Computed values

[HSE] tetragonal CeCrO₆Zr (space group P4₂nm): calculated VBM–CBM gap = 1.97 eV
[HSE] trigonal GdLa₂Sb₃ (space group P-3m1): calculated VBM–CBM gap = 0.00 eV
[HSE] rhombohedral lithium molybdate (Li₂MoO₄) (space group R-3): calculated VBM–CBM gap = 5.95 eV
[r²SCAN] Sr3Co4Sn4 (space group I-43m): calculated VBM–CBM gap = 0.00 eV
[HSE] tetragonal Cs₂H₄Hg₂Pd (space group I4/mmm): calculated VBM–CBM gap = 0.80 eV
[MS-PBEl] orthorhombic AgCoIrNi (space group Pmm2), +0.5% uniaxial strain along [010]: calculated VBM–CBM gap = 0.00 eV
[EV93] tetragonal bismuth oxyselenide (Bi₂O₂Se) (space group I4/mmm), +3% biaxial strain in the (100) plane, other dimensions held: calculated VBM–CBM gap = 0.52 eV
[r²SCAN] MoIrGe (space group Imma): calculated VBM–CBM gap = 0.00 eV
[B3LYP] Ca27HgC27Se8 (space group P-6m2): calculated VBM–CBM gap = 0.00 eV
[HSE] In2PAs (space group Pmn21), (100) surface, 10.6 Å film: calculated VBM–CBM gap = 1.53 eV
[HSEsol] triclinic AgCu₃In (space group P-1), (001) surface, 12.1 Å film: calculated VBM–CBM gap = 0.00 eV
[r²SCAN] orthorhombic OTi₂Zn (space group Cmcm): calculated VBM–CBM gap = 0.00 eV
[HSE] hexagonal NiP₂PdSr₂ (space group P-6m2): calculated VBM–CBM gap = 0.00 eV
[vdW-DF2] tetragonal Ga₆HfSc (space group P4/mmm): calculated VBM–CBM gap = 0.00 eV
[r²SCAN] SrCuSe2 (space group Cmcm), +2.4% biaxial strain in the (001) plane, other dimensions held: calculated VBM–CBM gap = 0.00 eV
[HSE] (In₀.₂₅Rh₀.₇₅)₂O₃ (space group R-3c), random-alloy phase: calculated VBM–CBM gap = 2.65 eV
[HSE] AgZn2BO4 (space group I-42m): calculated VBM–CBM gap = 2.15 eV
[HSE] Ge2S3Te, sheet, +1.6% biaxial strain in its plane: calculated VBM–CBM gap = 0.00 eV
[GGA-PBEsol] orthorhombic As₂Ga₃P (space group Cmc2₁): calculated VBM–CBM gap = 0.85 eV
[HSE] GaCrTaO6 (space group P42nm): calculated VBM–CBM gap = 1.82 eV
[r²SCAN] orthorhombic P₃ScZr₂ (space group Pnma): calculated VBM–CBM gap = 0.00 eV
[r2SCAN+rVV10] BaGdCuSe3 (space group Cmcm): calculated VBM–CBM gap = 1.24 eV; vs measured: optical gap = 1.96 eV (at an unstated temperature, by diffuse reflectance)
[HSE] monoclinic Mg₃N₆NpZr₂ (space group C2/m): calculated VBM–CBM gap = 1.15 eV
[r²SCAN] orthorhombic Rh₂Ta₃V₃ (space group Pmm2): calculated VBM–CBM gap = 0.00 eV